{"compound": "hexagonal intermetallic Mg2RuIn", "space_group": "P63/mmc", "system": "(0001)-oriented surface, 8.3 Å film", "method": "PBEsol+DMFT", "linear specific heat coefficient γ [mJ/(mol K²)]": 5.268}
{"compound": "monoclinic intermetallic V3Zn6Al2Ga", "space_group": "C2/m", "system": "-2.25% biaxial strain in the (001) plane, other dimensions held", "method": "PBEsol+DMFT", "linear specific heat coefficient γ [mJ/(mol K²)]": 12.82}
{"compound": "hexagonal magnesium rhodium silicide (Mg2RhSi)", "space_group": "P63/mmc", "system": "(10-10)-oriented surface, 3.6 Å film", "method": "PBEsol+DMFT", "linear specific heat coefficient γ [mJ/(mol K²)]": 3.412}
{"compound": "Ta3Nb3Te2", "space_group": "R32", "system": "1 + 1 superlattice", "method": "PBEsol+DMFT", "linear specific heat coefficient γ [mJ/(mol K²)]": 10.848}
{"compound": "TiW4", "space_group": "I4/m", "method": "PBEsol+DMFT", "linear specific heat coefficient γ [mJ/(mol K²)]": 6.960}
{"compound": "trigonal cobalt nickel tungsten phosphide (CoNiW2P4)", "space_group": "P-3m1", "system": "+3% shear strain between [0001] and [1-100]", "method": "PBEsol+DMFT", "linear specific heat coefficient γ [mJ/(mol K²)]": 7.392}
{"compound": "orthorhombic zirconium iron hydride (ZrFeH)", "space_group": "Pmma", "method": "PBEsol+DMFT", "linear specific heat coefficient γ [mJ/(mol K²)]": 12.555}
{"compound": "trigonal TiMoSi3C5", "space_group": "P3m1", "method": "PBEsol+DMFT", "linear specific heat coefficient γ [mJ/(mol K²)]": 7.17}
{"compound": "rhombohedral intermetallic Co2AgAl4", "space_group": "R-3m", "system": "(11-20)-oriented surface, 5.6 Å film", "method": "PBEsol+DMFT", "linear specific heat coefficient γ [mJ/(mol K²)]": 33.565}
{"compound": "Hf3Cr2C2N3", "space_group": "R3m", "system": "on the lattice of Ti3Cr2C2N3", "method": "PBEsol+DMFT", "linear specific heat coefficient γ [mJ/(mol K²)]": 53.81}
{"compound": "orthorhombic ruthenium diboride (RuB2)", "space_group": "Pmmn", "system": "+0.75% shear strain between [001] and [100]", "method": "PBEsol+DMFT", "linear specific heat coefficient γ [mJ/(mol K²)]": 1.461, "expt.": "RuB2 (Pmmn): Sommerfeld coefficient 1.65 mJ/(mol K²) (from 0.085 to 3 K, from the heat capacity, on a polycrystal)"}
{"compound": "tetragonal ordered ScCoGe0.5Si0.5", "space_group": "P4mm", "method": "PBEsol+DMFT", "linear specific heat coefficient γ [mJ/(mol K²)]": 5.289}